monoclinic S$_{2}$Sc$_{2}$Se (Pm) | PET-MAD-S 1.6+D3(BJ) (machine-learned potential) | cell volume per atom 22.4 Å³ per atom
rhombohedral Al$_{4}$AsPSb$_{2}$ (R3m) | PET-OMat-S+D3(BJ) (machine-learned potential) | cell volume per atom 25.1 Å³ per atom
tetragonal Ga$_{5}$PtRh$_{4}$ (P4/mmm) | r²SCAN | cell volume per atom 13.8 Å³ per atom
Y2Zn16Si (R3m) | r²SCAN | cell volume per atom 15.5 Å³ per atom
CaMg9Au2 (I41/amd) | r²SCAN | cell volume per atom 22.3 Å³ per atom
rhombohedral Al$_{4}$CdP$_{4}$Se (R3m) | r2SCANh | cell volume per atom 21.8 Å³ per atom
wurtzite AlN (P63mc) | PBEsol+D3(BJ) | cell volume per atom 10.4 Å³ per atom; vs expt.: volume 10.43 Å³/atom (diffraction)
PbPo (Fm-3m) | r2SCAN+rVV10 | cell volume per atom 36.2 Å³ per atom; vs expt.: volume 35.77 Å³/atom (diffraction)
triclinic FLaO$_{6}$P$_{2}$ (P-1) | r2SCAN+rVV10 | cell volume per atom 13.2 Å³ per atom
tetragonal CGa$_{2}$NY$_{6}$ (P4/mmm) | DFT-LDA | cell volume per atom 21.0 Å³ per atom
tetragonal CaSnTe$_{2}$ (P4/mmm), biaxially strained by -1.5% in the (001) plane | SOGGA11 | cell volume per atom 30.7 Å³ per atom
cubic S$_{8}$ScY$_{6}$ (Fm-3m) | r2SCAN+rVV10 | cell volume per atom 21.9 Å³ per atom
monoclinic Ca$_{2}$IrO$_{6}$Rh (C2/m) | r²SCAN | cell volume per atom 11.2 Å³ per atom
orthorhombic BaMg$_{2}$Sb$_{2}$ (Pnma) | r2SCAN+rVV10 | cell volume per atom 31.4 Å³ per atom; vs expt.: BaMg2Sb2 (P-3m1): volume 31.92 Å³/atom (diffraction)
rhombohedral MgS$_{2}$Se$_{2}$Zn$_{3}$ (R-3m) | HSE | cell volume per atom 17.9 Å³ per atom
In2Al2P3Sb (R3m) | r2SCANh | cell volume per atom 25.0 Å³ per atom
cubic InOSc$_{3}$ (Pm-3m) | r²SCAN | cell volume per atom 17.4 Å³ per atom
orthorhombic AlMnP (Pnma) | r²SCAN | cell volume per atom 13.1 Å³ per atom
orthorhombic GeRh$_{2}$Y$_{3}$ (Pnma) | r²SCAN | cell volume per atom 22.2 Å³ per atom
Co24TaSe50 (C2/m) | r2SCAN+rVV10 | cell volume per atom 18.0 Å³ per atom
Ta9W (R-3m) | r²SCAN | cell volume per atom 17.8 Å³ per atom
CuGa(Te$_{0.25}$Se$_{0.75}$)$_{2}$ (I-42d), random solid solution | r2SCAN+rVV10 | cell volume per atom 22.8 Å³ per atom
orthorhombic AgAuPt$_{2}$W$_{2}$ (Imma) | r²SCAN | cell volume per atom 16.1 Å³ per atom
MgAuAs (F-43m) | r²SCAN | cell volume per atom 20.1 Å³ per atom
cubic STh (Fm-3m) | DFT-LDA | cell volume per atom 22.3 Å³ per atom; vs expt.: volume 22.93 Å³/atom (diffraction)
B20 NiSi (P2$_{1}$3) | PET-OMat-S (machine-learned potential) | cell volume per atom 11.4 Å³ per atom; vs expt.: NiSi (Pnma): volume 12.15 Å³/atom (diffraction)
YNi3 (R-3m) | GGA-PBEsol | cell volume per atom 13.8 Å³ per atom; vs expt.: volume 14.57 Å³/atom (diffraction)
tetragonal Si$_{2}$Ta$_{2}$V (P4/mbm) | DFT-LDA | cell volume per atom 14.3 Å³ per atom
orthorhombic Al$_{2}$FeGaIr$_{2}$Ti$_{3}$ (Amm2) | r²SCAN | cell volume per atom 14.8 Å³ per atom
orthorhombic Ba$_{2}$CuSe$_{3}$ (Immm) | MACE-MPA-0 (machine-learned potential) | cell volume per atom 31.1 Å³ per atom
hexagonal AgGeYb (P-62m) | PBE0 | cell volume per atom 21.6 Å³ per atom; vs expt.: volume 19.81 Å³/atom (diffraction)
trigonal Ge$_{5}$OSe$_{4}$ (P-3) | r²SCAN | cell volume per atom 23.6 Å³ per atom